{"formula": "YLiF4", "sg": "I41/a, No. 88", "xc": "r2SCAN", "rigidity modulus [GPa]": 33.8, "elastic modulus (E) [GPa]": 89.9, "Poisson ratio": 0.33, "D_calc [g cm⁻³]": 4.00, "bulk modulus B [GPa]": 86.2, "A^U": 0.99, "experiment": "shear modulus = 32 GPa, Young's modulus = 75 GPa, Poisson's ratio = 0.33 (laser rod material), density = 3.99 g/cm³ (scheelite), bulk modulus = 81 GPa (Voigt average of ultrasonic elastic constants)"}
{"formula": "LaCoRh2B", "sg": "P4/mmm", "xc": "r²SCAN + spin-orbit coupling", "spin contribution to the magnetization [T]": 0.14}
{"formula": "Mg8In", "sg": "I4/mmm", "xc": "r2SCAN", "remark": "metallic, and in good metals electrons carry most of the heat", "K/G": 1.75, "compressional wave velocity [km s⁻¹]": 5.38, "v_t [km s⁻¹]": 3.06, "average acoustic velocity [km s⁻¹]": 3.41, "Debye temperature (Θ_D) [K]": 359, "lower limit of lattice thermal conductivity [W m-1 K-1]": 0.80}
{"formula": "AuGeF6", "sg": "P-1, No. 2", "xc": "r²SCAN+rVV10 shifted to the HSE06 gap", "refractive index n (λ → ∞)": 1.61, "electronic contribution to the dielectric constant": 2.60, "refractive index at 589 nm": 1.64, "double refraction at long wavelengths": 0.113, "optical birefringence at 589 nm": 0.127, "V-number": 31}
{"formula": "HfSnSe2Te2", "sg": "C2/m", "xc": "HISS", "electronic DOS in a window of about ±0.4 eV centered on the Fermi energy [states/eV per atom]": 0.100}
{"formula": "MgSi23", "sg": "Pm-3n, No. 223", "xc": "r2SCAN", "magnetization M [Bohr magnetons per atom]": 0.00}
{"formula": "HgAg2SiS3Se", "sg": "Cm, No. 8", "xc": "HSE06", "electron band mass [m_0]": 0.19}
{"formula": "cobalt blue (Al2CoO4)", "case": "(100) surface plane, top layer a half-occupied layer of Co, then 2 O", "xc": "r²SCAN+U", "shift of the outer Co atoms toward the vacuum, relative to the slab midplane [Å]": -0.60}
{"formula": "antiperovskite InSc3N", "sg": "Pm-3m, No. 221", "xc": "r2SCAN", "remark": "metallic, and in good metals electrons carry most of the heat", "carrier thermal conductivity at 300 K according to the Wiedemann–Franz law [W m-1 K-1]": 34, "K/G": 1.27, "compressional wave velocity [km s⁻¹]": 6.85, "v_t [km s⁻¹]": 4.24, "average acoustic velocity [km s⁻¹]": 4.68, "Debye temperature (Θ_D) [K]": 535, "lower limit of lattice thermal conductivity [W m-1 K-1]": 1.3}
{"formula": "Pu2CeTl3Te6", "sg": "C2/m, No. 12", "xc": "r²SCAN+rVV10", "E_hull [meV per atom]": 0.0, "E_coh [eV/atom]": 3.93, "D_calc [g cm⁻³]": 7.73}
{"formula": "Sn2Ti6C", "sg": "P-3m1, No. 164", "xc": "r2SCAN", "calculated band gap [eV]": 0.00}
{"formula": "Zn5Cu2Pt", "sg": "I4/mmm, No. 139", "xc": "r2SCAN", "R(450 nm) [%]": 52, "R(550 nm) [%]": 65, "R(633 nm) [%]": 73, "R(650 nm) [%]": 76}
{"formula": "AgBa6Te2I3", "sg": "C2/m, No. 12", "xc": "r²SCAN+rVV10", "magnetization M [Bohr magnetons per atom]": 0.00}
{"formula": "ZrAgSn", "sg": "I4mm", "xc": "r2SCAN", "V/N [Å³ per atom]": 21.1}
{"formula": "Sc2PbZrO6", "sg": "R3", "xc": "SevenNet-0 (machine-learned potential)", "polycrystalline shear modulus in the Voigt-Reuss-Hill approximation [GPa]": 55.08, "Young's modulus (Voigt–Reuss–Hill average) [GPa]": 145.5, "elastic stiffness coefficient c11 [GPa]": 242.1, "elastic stiffness coefficient c12 [GPa]": 124.1, "elastic stiffness coefficient c13 [GPa]": 85.27, "elastic stiffness coefficient c33 [GPa]": 173.4}
{"formula": "Pt3Pd12Ni", "sg": "P4/mmm, No. 123", "xc": "r2SCAN", "Fermi-level density of states g(E_F) in the presence of SOC [per eV per atom]": 1.36}